Calculations on trigonal W$_{3}$Te$_{2}$Se$_{2}$S$_{2}$ in P3m1 with r2SCAN+rVV10 yield a formation enthalpy of -0.47 eV/atom. Calculations on orthorhombic Ti-Nb-Cr compound TiNb$_{14}$Cr in Cmmm with r2SCAN meta-GGA yield a formation enthalpy of 0.04 eV/atom. Calculations on InGaP2 in R3m (R3m order with 12% unlike pairs) with r2SCAN meta-GGA yield a formation enthalpy of -0.41 eV/atom. With r2SCAN meta-GGA, we obtain for orthorhombic Zr-Ir compound ZrIr in Cmcm a formation enthalpy of -0.99 eV/atom. With r2SCAN meta-GGA, we obtain for CsRuO4(O2)Cl in P21 a formation enthalpy of -0.88 eV/atom. With SevenNet-0 (machine-learned potential), we obtain for rhombohedral ScTaC$_{2}$ (scandium tantalum carbide) in R3m a formation enthalpy of -0.50 eV/atom. Calculations on orthorhombic Ce$_{3}$Ni$_{2}$Si$_{8}$ (cerium nickel silicide) in Cmmm with r2SCAN meta-GGA yield a formation enthalpy of -0.62 eV/atom. With r2SCAN meta-GGA, we obtain for trigonal FrPtIO$_{6}$ in P312 a formation enthalpy of -0.76 eV/atom. Calculations on FrCdI3 in Pm-3m with DFT (PBEsol) yield a formation enthalpy of -1.09 eV/atom. Calculations on cubic Sc-Co-Ru-Al compound ScCoRuAl in F$\bar{4}$3m with r2SCAN meta-GGA yield a formation enthalpy of -0.50 eV/atom. Experimentally, Bi2Se3 (R-3m) has a formation enthalpy of -139.6 kJ/mol (powder, 298 K, EMF of concentration cells). With r2SCAN+rVV10, we obtain for orthorhombic bismuth selenide in Fddd a formation enthalpy of -0.41 eV/atom. Calculations on CaIn2PbIBr5 in P1 with r2SCAN meta-GGA yield a formation enthalpy of -1.35 eV/atom. Experiment gives GeO2 (phase not stated) a formation enthalpy of -580 kJ/mol (298 K). With r2SCAN meta-GGA, we obtain for monoclinic germanium dioxide in C2/m a formation enthalpy of -1.77 eV/atom. Calculations on orthorhombic Fe-Pd-Pt compound FePd$_{3}$Pt$_{5}$ in Imm2 (FM ordering) with r2SCAN meta-GGA yield a formation enthalpy of -0.17 eV/atom. With rVV10, we obtain for trigonal Sn$_{2}$In$_{2}$Te$_{5}$ (tin indium telluride) in P$\bar{3}$m1 a formation enthalpy of -0.26 eV/atom. With r2SCAN+rVV10, we obtain for trigonal NiBTe$_{3}$ in P$\bar{3}$m1 a formation enthalpy of -0.05 eV/atom. Calculations on hexagonal Hf-Cu-Al compound HfCu$_{2}$Al in P6$_{3}$/mmc with SevenNet-0 (machine-learned potential) yield a formation enthalpy of -0.34 eV/atom. With optB88-vdW, we obtain for Sr4Al5La in P4/mmm (remark: doubtful: it includes the strain energy of another functional's geometry) a formation enthalpy of -0.25 eV/atom. Calculations on triclinic Tl$_{6}$Mn$_{3}$Br$_{14}$ (thallium manganese bromide) in P1 with r2SCAN+U+rVV10 yield a formation enthalpy of -0.96 eV/atom. With r2SCAN meta-GGA, we obtain for Ce2Tc2Ge2C in C2/m a formation enthalpy of -0.63 eV/atom. Experiment gives InSb (F-43m) a formation enthalpy of -30.5 kJ/mol. With r2SCAN+rVV10, we obtain for zinc-blende InSb in F-43m a formation enthalpy of -0.20 eV/atom. Calculations on orthorhombic lanthanum monogermanide in Cmcm with r2SCAN meta-GGA yield a formation enthalpy of -0.93 eV/atom. With r2SCAN meta-GGA, we obtain for Cs2PbS3 in P-1 a formation enthalpy of -0.94 eV/atom. With r2SCAN meta-GGA, we obtain for orthorhombic In$_{12}$Ga$_{4}$Rh$_{2}$O$_{15}$ (indium gallium rhodium oxide) in Pmn2$_{1}$ a formation enthalpy of -1.58 eV/atom.